DFT results

We ran r²SCAN+rVV10 on a ZrNi₃(101̄0) [P6₃/mmc]/XeF₂(101) [I4/mmm] stack (remark: this method failed a lab check: work of separation) and found that its work of separation is 3.68 J m⁻².
We ran HSE06 on Ta2PtSe6 in C2/m and found that its calculated Eg is 0.00 eV.
When tetragonal GaInZnS₄ in I4̄ is calculated with r2SCAN, the percent a-axis strain at 1% volumetric strain is 0.38 and the percent c-axis strain at 1% volumetric strain is 0.24.
We ran r2SCAN on monoclinic TiMn₂Te₄ in C2/m (remark: metallic, and in good metals electrons carry most of the heat) and found that its B/G ratio is 2.02, its longitudinal wave velocity is 3.70 km/s, its shear-wave speed cs is 2.02 km/s, its average sound velocity is 2.25 km/s, its Debye temperature θD is 226 K and its lower limit of lattice thermal conductivity is 0.49 W m-1 K-1.
We ran r²SCAN+rVV10 on triclinic C₁₂H₁₈BBrN₃P in P1̄ and found that its C 2p orbital occupancy per atom is 3.0, its barycentre of the filled part of the C 2p band referenced to the valence band edge Ev is -4.65 eV, its H 1s orbital occupancy per atom is 0.7, its barycentre of the filled part of the H 1s band referenced to the valence band edge Ev is -4.74 eV, its B 2p orbital occupancy per atom is 2.8 and its barycentre of the filled part of the B 2p band referenced to the valence band edge Ev is -1.68 eV.
When orthorhombic Mg₂Y₂Ca in Cmcm is calculated with r2SCAN, the formation energy is -0.05 eV per atom.
When triclinic CrAgOF₄ in P1̄ is calculated with r²SCAN+U, the DOS at the Fermi level is 0.32 per eV per atom.
When an oxygen monovacancy (V(O)) in tetragonal ZnLaPO in P4/nmm (at the chemical potential limit most favorable to the defect) is calculated with r²SCAN with HSE06 band edges (remark: further charges may be stable), the ΔHf (EF = E_VBM + Eg/2) is 0.56 eV.
When hexagonal FeLa₆Te₂ in P6̄2m is calculated with r²SCAN+rVV10, the plasma frequency ωp is 1.37 eV, the √⟨v_F²⟩ is 1.56 ×10⁵ m/s, the bulk resistivity × electron mean free path is 44.8 ×10⁻¹⁶ Ω m², the smallest principal plasma frequency is 1.12 eV, the maximum plasma frequency is 1.76 eV and the figure of merit ρλ along the optimal transport axis is 29.6 ×10⁻¹⁶ Ω m².
When an oxygen monovacancy (V(O)) in orthorhombic Ta₂Sr₂O₇ in Cmcm (on the 8f position with (x, y, z) = (0, 0.21, 0.01)) is calculated with r²SCAN with HSE06 band edges (remark: further charges may be stable; The perfect crystal gains by a distortion that a defect or a carrier set off in another calculation, so it is probably unstable at 0 K, and these numbers are for the undistorted form), the spectral width of the emission at room temperature (h⁺ capture, initial q = +1) is 0.75 eV.
When a-Al-Si-O-N (cation ratio Al:Si = 54:46, N/(N+O) = 0.49) is calculated with r²SCAN+rVV10 (remark: a learned potential made the glass), the density d is 2.94 g/cc.
When orthorhombic CuGeO3 in Pmma is calculated with PBEsol+U, the clamped-ion dielectric permittivity ε(∞) is 4.12, the ionic part of the relative permittivity is 3.55, the RI is 2.03, the linear birefringence is 0.246, the reflectivity below the band gap is 0.116 and the electronic polarisability is 7.35 Å³ per formula unit. As measured, it has an electronic permittivity of 3 (along y).
We ran DD-r²SCANH on rhombohedral LuLaCdSiO₆ in R3 and found that its calculated minimum vertical band gap is 6.591 eV.
We ran r2SCAN on hexagonal RhNi₄Fe in P6/mmm and found that its DOS at the Fermi level is 0.64 per eV per atom.
When tetragonal FeRu₂Nb in I4/mmm is calculated with r2SCAN, the magnetic moment is 1.19 μB/atom.
We ran r²SCAN + SOC on holes in trigonal AgAsTeO₆ in P3̄1c (remark: The undoped crystal's own electrons and holes change the coefficient by 10 μV/K or more up to 10¹⁸ per cm³ at 600 K and up to 10¹⁹ at 900 K, and the second set's often at heavier doping and lower temperature too. Those values, of which some even have their sign reversed, hang on the gap, and on giving electrons and holes the same relaxation time. r2SCAN usually makes a gap too narrow. HSE06 gives these bands a gap of 2.06 eV) and found that its Seebeck coefficient (1e+18 cm⁻³ doping, 300 K) is 768 μV/K, its Seebeck coefficient (1e+19 cm⁻³ doping, 300 K) is 570 μV/K, its Seebeck coefficient (1e+20 cm⁻³ doping, 300 K) is 372 μV/K and its Seebeck coefficient (1e+21 cm⁻³ doping, 300 K) is 177 μV/K.
When rhombohedral GaZnAg₂Sc₄ in R3̄m is calculated with r2SCAN, the formation energy is -0.41 eV per atom.
When orthorhombic Au₄Sr₄Ba₃ in Immm is calculated with r2SCAN, the mean atoms-in-molecules (AIM) charge on Ba is 1.08 e, the mean atoms-in-molecules (AIM) charge on Sr is 1.11 e and the mean atoms-in-molecules (AIM) charge on Au is -1.92 e.
We ran MS0 on CsBi2F7 in Cmmm (at 2.5 GPa) and found that its atomic volume is 18.9 Å3/atom.
When rhombohedral Pd₅Co in R32 is calculated with PBEsol+DMFT, the largest long-lived d-shell local moment in the paramagnetic state is 1.926 μ_B and the max. instantaneous d moment is 2.046 μ_B.
We ran HSE06 on the hydrogen interstitial (Hᵢ) in tetragonal InMg₂AgS₄ in I4̄2m and found that its transition level ε(+/-) measured from the VBM is 2.17 eV and its transition level ε(+/-) measured down from the CBM is 0.65 eV.
When monoclinic Ga₆CuMg₂ in C2/m is calculated with r2SCAN, the hyperbolic bandwidth is 0.00 eV and the mean interband ε″ (800–2500 nm) is 68.
When rhombohedral Ta₂WVC₄ in R3̄m is calculated with vdW-DF3-opt2 (remark: doubtful: it includes the strain energy of another functional's geometry), the formation energy is -0.43 eV per atom.
When ZrTiS6 in Pm is calculated with r²SCAN+rVV10, the shortest distance between atoms in adjacent layers is 3.62 Å.
When orthorhombic PtRh₂Zr₅ in Fmmm is calculated with r2SCAN, the DOS near EF (about ±0.4 eV) is 1.046 states/eV per atom.
When a neutral praseodymium monovacancy (V(Pr)) in orthorhombic Ir₂MgPr₂ in Immm (praseodymium chemical potential at its upper limit) is calculated with r2SCAN, the formation energy E_f is 3.08 eV.
We ran r²SCAN shifted to the HSE06 gap on orthorhombic Ba₂BN₂F in Pnma and found that its refractive index for 589 nm light polarised parallel to the a-axis is 1.97, its refractive index at 589 nm for light polarized along b is 1.87 and its c-axis refractive index at 589 nm is 2.04.
We ran r²SCAN + SOC on holes in trigonal HfGa₂Ba₃O₈ in P3̄m1 (remark: The holes are so heavy that they may hop rather than move in bands, which the calculation assumes) and found that its Seebeck coefficient (1e+18 cm⁻³ doping, 300 K) is 724 μV/K, its Seebeck coefficient (1e+19 cm⁻³ doping, 300 K) is 526 μV/K, its Seebeck coefficient (1e+20 cm⁻³ doping, 300 K) is 329 μV/K and its Seebeck coefficient (1e+21 cm⁻³ doping, 300 K) is 143 μV/K.
When orthorhombic AlGa₅La₂ in Amm2 is calculated with r2SCAN, the dNN(Ga–Al) is 2.72 Å, the nearest-neighbour Ga–Ga distance is 2.74 Å and the dNN(La–Ga) is 3.17 Å.
We ran r2SCAN on hexagonal Ni₇Gd₃B₂ (101̄0) in P6₃/mmc and found that its surface energy σ is 1.65 J m⁻².
We ran r²SCAN+rVV10 on antifluorite Li2S in Fm-3m and found that its formation energy is -1.51 eV per atom. Experimentally, it has a formation enthalpy of -441.4 kJ/mol (298 K).
We ran r²SCAN+U on monoclinic Ba₂MnO₆H₆ in P2₁/c and found that its B0 is 44 GPa.